First-principles data

When Mg3FeInN4 (P-1) is calculated with DFT-r2SCAN, the calculated band gap is 1.25 eV.
We ran DFT-HSE06 on V3SiS6 (P6_3/mcm, #193) and found that its calculated band gap is 0.81 eV.
When U2TlCs3Se6 (C2/m, #12) is calculated with DFT-HSE06, the calculated band gap is 1.71 eV.
When Zr2InN (P63/mmc) (+2% biaxial strain in the (11-20) plane) is calculated with optB86b-vdW, the calculated band gap is 0.00 eV.
We ran DFT-HSE06 on PdPO4·H2O (C2/c) and found that its calculated band gap is 2.75 eV.
When potassium hexafluorotechnetate(IV) (K2TcF6) (P4_2/mnm, #136) is calculated with DFT-HSE06, the calculated band gap is 4.51 eV.
When Zn2Ti3O (P4_132, #213) is calculated with HISS, the calculated band gap is 0.00 eV.
When Ga2BN2P (Imm2) (+2% uniaxial strain along [001]) is calculated with DFT-HSE06, the calculated band gap is 2.05 eV.
When SrMgGe (Pnma) is calculated with DFT-HSE06, the calculated band gap is 0.40 eV.
When CdLiNa2F6 (P2_1/c, #14) is calculated with DFT-HSE06, the calculated band gap is 0.91 eV.
We ran DFT-HSE06 on rossite CaV2O6·4H2O and found that its calculated band gap is 4.58 eV.
When Np2YTl3Se6 (C2/m, #12) is calculated with DFT-HSE06, the calculated band gap is 1.74 eV.
When SrSnN2 (R-3m) is calculated with DFT-HSE06, the calculated band gap is 2.16 eV.
We ran DFT-HSE06 on C13H8F2N4S (C2/c, #15) and found that its calculated band gap is 2.20 eV.
When NbRuSi (P4/nmm) (on the lattice of NbCoSi) is calculated with TPSS, the calculated band gap is 0.00 eV. Experiment gives unstrained NbRuSi (TiFeSi type, oI36, Ima2) a band gap of 0 eV (a metal, no gap).
When TcK3Rb2O6 (C2/m, #12) is calculated with DFT-HSE06, the calculated band gap is 2.84 eV.
We ran DFT-HSE06 on Ba2BN2H (Pnma, #62) and found that its calculated band gap is 3.42 eV.
We ran DFT-r2SCAN on sodium pentasulfide (Na2S5) (Pba2, #32) and found that its calculated band gap is 1.74 eV.
When InZnF5 (C2/c, #15) is calculated with DFT-HSE06, the calculated band gap is 5.65 eV.
We ran DFT-PBEsol on Ru3Ir2Si5 (C2/m) and found that its calculated band gap is 0.00 eV.
We ran HSE06+D3 on Ga2ZnGeN4 (Pmn2_1, #31) and found that its calculated band gap is 3.41 eV. In the lab, Ga2ZnGeN4 (alloy, P63mc) shows a band gap of 3.02 eV.
When ScAlN2 (P4/mmm) (at 8 GPa) is calculated with DFT-PBEsol, the calculated band gap is 0.53 eV.
We ran DFT-HSE06 on PbZrMg2O6 (R3, #146) (+2% biaxial strain parallel to (0001)) and found that its calculated band gap is 3.78 eV.
When Ga3Sc4Y2C3 (C2/c, #15) is calculated with DFT-r2SCAN, the calculated band gap is 0.00 eV.
We ran DFT-HSE06 on ordered AlP0.4Sb0.6 (Imm2, #44) and found that its calculated band gap is 1.03 eV.
We ran PBEsol+DMFT on Al4AgMn3 (Pmmm, #47) and found that its calculated band gap is 0.00 eV.
When PdS2O5 (C2/c, #15) (+2.4% biaxial strain parallel to (010)) is calculated with GW (G₀W₀@PBEsol), the calculated band gap is 2.59 eV.
We ran GFN1-xTB (tight binding) on B6N5P (Pmm2, #25) and found that its calculated band gap is 3.00 eV.
We ran DFT-HSE06 on Pt2MgSrSi2 (P-3m1, #164) and found that its calculated band gap is 0.00 eV.
When ThBa2Li2S5 (C2/m, #12) is calculated with DFT-HSE06, the calculated band gap is 2.67 eV.
When AuAsF6 (C2/c) is calculated with DFT-HSE06, the calculated band gap is 3.40 eV.
When HgPbK2I4 (C2/m, #12) is calculated with DFT-HSE06, the calculated band gap is 3.06 eV.